Formula; Space group; Case; expt.; Method; V/N [Å³/atom]
CNOF5; P1; -; -; rev-vdW-DF2; 15
sodium tetrathioarsenate (Na3AsS4); Cmc21; -; -; r²SCAN; 22
CuAu-ordered GaAlAs2; P-4m2; -; -; PBE+D3(BJ); 23
vanadium hemicarbide (V2C); P-3m1; -; V2C (Pbcn): volume = 10.99 Å³/atom (diffraction); r²SCAN; 11
BaPb3S4; Pm-3m; -; -; r2SCAN+rVV10; 28
barium sulphate (BaSO4); P21/m; -; BaSO4 (Pnma): volume = 14.44 Å³/atom (293 K, diffraction); PBE; 15
S4SnZr; P2/m; -; -; PBE; 27
cristobalite-like boron orthophosphate; -; ε_biax = +1.5% in the (110) plane; unstrained BPO4 (I-4): volume = 10.38 Å³/atom (diffraction); PBEsol+D3; 10
ordered Cd0.5Zn0.5Se; P-4m2; -1% [001] uniaxial strain; -; Stillinger-Weber (force field); 25
fcc copper; -; ε_biax = +1.6% in the (001) plane; unstrained Cu (Fm-3m): volume = 11.50 Å³/atom (diffraction); PBE; 12
BiBr6Cs2Li; P-3m1; -; -; r2SCAN+rVV10; 34
CoHMnO4; Pm; -; -; r²SCAN; 8
ordered Mg0.75Zn0.25O; Pm-3m; ε_biax = -3% in the (001) plane; -; r²SCAN; 9
AsMgN; Pnma; -; -; r²SCAN; 16
ordered Ba0.5Sr0.5O2; P4/mmm; superlattice with a 1 + 1 repeat; -; r²SCAN; 15
L1₁-ordered CuPt; -; at a pressure of 5 GPa; -; MACE-MPA-0 (machine-learned potential); 14
Ga6Y; Pm-3m; -; Ga6Y (P4/nbm): volume = 19.07 Å³/atom (diffraction); PET-OMat-S (machine-learned potential); 30
CuIMnSe; Cc; -; -; r²SCAN; 26
AsNiP2Si2; Imm2; -; -; PBEsol; 18
AlBP2; R3m; -0.8% [0001] uniaxial strain; -; PET-MAD-S 1.6 (machine-learned potential); 16
Mn5FeO8; I-4m2; -; -; r²SCAN; 11
KLa5Bi2Se6; C2; -; -; r²SCAN; 30
CoPTa; P-62m; -; -; r²SCAN; 13
CoO4SmSr; I4mm; -; -; r²SCAN; 12
Cs3Bi; Fm-3m; -; -; PBEsol; 49
BGaP2; P-4m2; at a pressure of 1.5 GPa; -; PET-OMat-S (machine-learned potential); 16
dimercury sulfate (Hg2SO4); C2; -; Hg2SO4 (P2/c): volume = 16.59 Å³/atom (295 K, diffraction); HSE06; 19
CaP2Rh2; I4/mmm; -; -; PET-OMat-S (machine-learned potential); 16
ThZnSbP; P3m1; -; -; HSE06; 28
Au5In6Na; P6/mmm; -; -; r²SCAN; 23
rock-salt NaF; Fm-3m; at 6 GPa; NaF (Fm-3m) at ambient pressure: volume = 12.49 Å³/atom (341 K, diffraction); LDA; 11
delafossite copper scandium oxide; R-3m; -; volume = 12.75 Å³/atom (diffraction); LDA; 12